Simulation summary

Calculations on cubic antiperovskite Sr3BiN with GW (G0W0 from r2SCAN) yield a calculated least direct gap of 1.09 eV, a quasiparticle weight at valence top of 0.73, a quasiparticle weight at conduction bottom of 0.78, a calculated band gap with spin-orbit coupling of 0.88 eV and a calculated least direct gap with spin-orbit coupling of 0.88 eV. Measurements on it find an optical gap of 0.89 eV (at an unstated temperature, by diffuse reflectance, on a powder) and a band gap of 0.89 eV (powder, diffuse reflectance).
With WC, we obtain for Ru2SbAsS2 in P21 (remark: doubtful: it includes the strain energy of another functional's geometry) a formation energy of -0.52 eV/atom.
With LAK, we obtain for Ti2Pd3Ag in P4mm a formation energy of -0.40 eV/atom.
With r2SCAN+rVV10, we obtain for Sr3La2UAs6 in C2/m an electron density of states mass of 15 m_e, an effective density of conduction states at 300 K of 1.4e+21 per cm³, a distance to the next conduction band of 0.13 eV, a hole mass of 1.3 m_e, a hole density of states mass of 2.8 m_e and an effective density of valence states at 300 K of 1.2e+20 per cm³.
Calculations on Li on Mg's site in MgCd2ZnSe4 in I-4 (in the growth that favours it most) with r2SCAN+rVV10 with HSE06 band edges (remark: further charges may be stable) yield a formation energy with Fermi level at valence band top (charge +1) of 1.02 eV and a formation energy with Fermi level at valence band top (charge -1) of 1.39 eV.
Calculations on HfPo in P63/mmc with WC (remark: without LO-TO splitting) yield a highest zone-center phonon of 133 cm-1.
With DFT (r2SCAN), we obtain for TaMnSi in Pnma an elastic constant (C11) of 375 GPa, an elastic constant (C12) of 180 GPa, an elastic constant (C13) of 102 GPa, an elastic constant (C22) of 306 GPa, an elastic constant (C23) of 137 GPa and an elastic constant (C33) of 373 GPa.
With DFT (r2SCAN), we obtain for TiNi2Si6 in Immm (biaxially strained by +1% in the (010) plane) a longest distance from Si to its first shell of neighbours of 2.817 Å and a strain normal to the (010) plane of -0.921 %.
Calculations on RbAg2SbCl6 in R3 with r2SCAN+rVV10 yield a calculated least direct gap of 3.03 eV and a calculated band gap with spin-orbit coupling of 2.80 eV.
Calculations on MgAu2In in Pmmn with DFT (r2SCAN) yield a calculated band gap of 0.00 eV.
Calculations on a (100)-oriented Sc6Sn2C surface in Fm-3m (terminated by Sc2Sn2 over Sc4C) with DFT (r2SCAN) yield a work function of 3.37 eV.
With r2SCAN+rVV10, we obtain for an Au(111)/SrAs(10-10) stack (remark: this method failed a lab check: work of separation) a work of separation of 1.61 J/m².